Calculated properties

At the r²SCAN level, monoclinic Ca₂Rh₂Sb [C2/c] shows a density of 6.18 g cm⁻³, a cohesive energy per atom of 4.28 eV per atom and a density of states at the Fermi level of 0.25 per eV per atom.
At the r²SCAN+U fit to orders, Monte Carlo level, orthorhombic BaFe₂O₄ [Ima2] (transition: Néel) shows a Néel point from a spin-model fit to magnetic orders of 729 K. When BaFe2O4 (orthorhombic, Cmc21) is measured, the Néel temperature is 880 K.
According to G0W0@r²SCAN (with r²SCAN's spin-orbit coupling added), trigonal La₂O₂Se [P-3m1] has a calculated minimum direct band gap (G0W0+SOC) of 4.59 eV and a calculated minimum direct gap minus fundamental gap from G0W0 with spin-orbit coupling of 0.73 eV.
According to HSE06@PBE, corundum-type Mg₄Ta₂O₉ (-1.5% (11-20) biaxial strain) has a calculated minimum vertical band gap of 6.046 eV.
At the GGA-PBE level, a sheet of InS shows an avg. NN distance rNN of 2.549 Å, a geometric thickness (center to center of the outermost atoms) of 5.181 Å, a lattice parameter along the a axis of 3.916 Å and a ⟨d⟩ from the S site to its 3 NNs of 2.549 Å.
At the r²SCAN level, monoclinic CsRbO [P2/m] shows a density of 4.06 g cm⁻³.
According to r²SCAN+rVV10, Pb2OI2 [C2/m] has a V/N of 31 A^3/atom.
At the r²SCAN+rVV10 level, Na2Ca2Ta3O10 [I4/mmm] shows an E_f of -3.0 eV per atom.
At the r²SCAN level, tetragonal BaMg₄Si₂H₂ [P4₂/mnm] shows an E_f of -0.3 eV per atom.
According to HSE, CaLa2HfO6 [R3] has a calculated Eg of 6.1 eV.
According to r²SCAN+rVV10, triclinic HgVO₃ [P-1] has a bulk modulus B0 of 52 GPa.
According to r²SCAN+U, tetragonal K₂CoPdF₆ [P4/m] has a calculated smallest direct band-gap energy Eg,dir of 1.93 eV.
According to r²SCAN, K2RuO4 [C2/m] has a net magnetization of 0.0 μ_B/atom.
At the r²SCAN+D4 level, rhombohedral NbSBr [R3m] shows a V/N of 21 A^3/atom.
According to r²SCAN, orthorhombic YAuSCl₂ [Pnma] has a density of 5.30 g cm⁻³ and a cohesive energy per atom of 4.40 eV per atom.
According to r²SCAN+rVV10, tetragonal LiAu₂P [I4₁/amd] has a density of 9.10 g cm⁻³, an E_hull (compound itself excluded from the hull) of -24 meV atom⁻¹ and a cohesive energy per atom of 3.59 eV per atom.
According to GGA-PBE, rhombohedral BeHgS₂ [R3m] ([0001] axis strained uniaxially by +3.6%) has an average electron effective mass of 0.13 mₑ.
According to GGA-PBE, monoclinic AuIn₂Sn₂ [C2/c] has a calculated Eg of 0.0 eV.
At the r²SCAN+U level, tetragonal Rb₃SrCo₄O₈ [P-4] shows a calculated Eg of 1.0 eV.
According to r²SCAN, monoclinic NaB₃O₅ [P2₁] has a density of 2.54 g cm⁻³ and a cohesive energy per atom of 6.28 eV per atom. In experiments on (Na2O)0.25(B2O3)0.75 (alloy, amorphous), the density is 2.266 g/cm³ (annealed glass, batch composition, Archimedes in kerosene).
According to r²SCAN, rhombohedral Ti₃Mo₃Sn₂ [R32] has a largest local moment of 0.29 Bohr magnetons, a volume magnetization μ0M of 0.09 T, an absolute DOS spin polarization at EF of 10 % and an energy of the lowest non-ferromagnetic order relative to the ferromagnetic state of 8 meV per magnetic atom.
According to r²SCAN+rVV10, orthorhombic K₃Cu₃Se₂S [Cmcm] has an E_hull (compound itself excluded from the hull) of 16 meV atom⁻¹.
According to r²SCAN, Heusler ScPd2Al [Fm-3m] has a D(E) averaged from about 0.2 eV below to about 0.2 eV above EF of 0.443 states/eV per atom and an average electron speed at the Fermi level of 6.751 10⁵ m/s.
According to optB88-vdW, C54 TiSi₂ (at 4 GPa) has a D(E) averaged from about 0.2 eV below to about 0.2 eV above EF of 0.368 states/eV per atom.
According to r²SCAN, CsCl-type CaTl [Pm-3m] has a solar-weighted absorptance of a planar surface of 26 %, a LSPR quality factor −ε′/ε″ (λ = 250 nm) of 0.17, a power reflection coefficient at 250 nm of 38 % and a luminous transmittance in daylight (10 nm film) of 51 %.
According to r²SCAN, tetragonal NaPtZn [P4/nmm] has a density of 8.03 g cm⁻³, a cohesive energy per atom of 3.05 eV per atom and a density of states at the Fermi level of 0.26 per eV per atom.
According to r²SCAN, for the best-conducting or the mean polarisation, rock salt ScSb [Fm-3m] (remark: above a zero of ε1 at 0.58 eV that is too damped to count) has an Epl of the lowest plasmon mode (best-conducting or average polarization) of 6.99 eV.
At the r²SCAN level, NbW2 [I4/mmm] (remark: without LO-TO splitting) shows a highest optical phonon frequency at Γ of 252 cm⁻¹.
At the r²SCAN, averaged at 300 K level, cubic TeO₃ [Fd-3m] shows a mean hole effective mass mh* of 3.49 mₑ.
According to r²SCAN with spin-orbit coupling, cubic Th₃Pt₃As₄ [I-43d] has a spin splitting at the top of the valence band with the r2SCAN meta-GGA of 5 meV, a CBM spin splitting (r2SCAN) of 0.000 meV, a Rashba coupling strength αR at the bottom of the conduction band in r2SCAN of 0.00 eV Å and a valley splitting at the valence band maximum (r2SCAN) of 0.000 meV.
At the r²SCAN level, rhombohedral TiNbCN [R3m] shows a ρ(300 K) of 23 μΩ·cm.
At the DFT-LDA level, nickeline (NiAs) (+2% (0001) biaxial strain) shows a V/N of 14 A^3/atom. When unstrained NiAs (P63/mmc) is measured, the volume is 14.07 Å³/atom (diffraction).